WFe3Al2 (P4/mmm) | r2SCAN | computed Eg: 0.00 eV
Sc3ZrC2Se2 (P3m1, #156) | r2SCAN | computed Eg: 0.00 eV
C10H12S4 (P-1, #2) | HSE06 | computed Eg: 2.42 eV
SrSeO4 (I41/a), -2.25% biaxial strain in the (001) plane | B1WC | computed Eg: 5.58 eV
KMn2SnBr8 (P-3, #147) | HSE06 | computed Eg: 0.59 eV
Ge6Se5Te (C2/m, #12) | HSE06 | computed Eg: 0.26 eV
NiCu2Sn4 (C2/m, #12), +1% uniaxial strain along [001] | HSE06 | computed Eg: 0.00 eV
Na2PtC6N6 (P-31m, #162), +1.5% biaxial strain in the (0001) plane, other dimensions held | HSE06 | computed Eg: 7.25 eV
Ca4SnBi2 (C2/m, #12) | HSE06 | computed Eg: 0.00 eV
YCu3Se3 (R-3, #148) | HSE06 | computed Eg: 1.96 eV [experiment: YCu3Se3 (trigonal, P-3): band gap = 0.88 eV (thermal gap from conductivity)]
Y3VO6 (R-3) | HSE06 | computed Eg: 3.09 eV
ordered SrTa0.5Nb0.5NO2 (P4cc, #103) | r2SCAN | computed Eg: 1.76 eV
SrNi2Ge2 (I4/mmm, #139) | r2SCAN+rVV10 | computed Eg: 0.00 eV [experiment: band gap = 0 eV (ThCr2Si2 type, a metal, no gap)]
Na2HfSnSe4 (P2/m, #10) | HSE06 | computed Eg: 0.33 eV
ordered La2Ge0.5Si0.5Se (Imma, #74) | r2SCAN+rVV10 | computed Eg: 0.00 eV
AgAuTeSe3 (P21/m, #11) | HSE06 | computed Eg: 0.23 eV
LaIn2GaBr6 (R3, #146) | r2SCAN+rVV10 | computed Eg: 2.97 eV
La2Zn2SbAsO2 (P4mm, #99) | r2SCAN | computed Eg: 0.46 eV
ordered InP0.2As0.8 (Imm2, #44) | PBEsol0 (remark: doubtful: the k-mesh, or the interpolation on it, may be too coarse) | computed Eg: 0.95 eV
Bi3TaO7 (C2221, #20) | HSE06 | computed Eg: 3.40 eV
antiperovskite Sr3SbN | GW (G0W0 from r2SCAN) | computed Eg: 1.17 eV [experiment: band gap = 1.15 eV (powder, diffuse reflectance)]
Na3Sr2RuO6 (C2/m, #12) | r2SCAN | computed Eg: 1.70 eV
MgO (P63/mmc, #194) | r2SCAN | computed Eg: 5.17 eV [experiment: MgO (rock-salt, Fm-3m): band gap = 7.8 eV (approximate)]
ordered Si0.25Ge0.75 (R3m, #160), +3% biaxial strain in the (0001) plane, other dimensions held | r2SCAN50 | computed Eg: 2.50 eV